First-principles data

| Compound | Symmetry | experimental value | Theory | Calculated smallest direct gap [eV] |
|---|---|---|---|---|
| LaScO3 | P-6m2 | LaScO3 (Pnma): band gap = 6.0 eV (onset of optical conductivity) | B3LYP | 3.768 |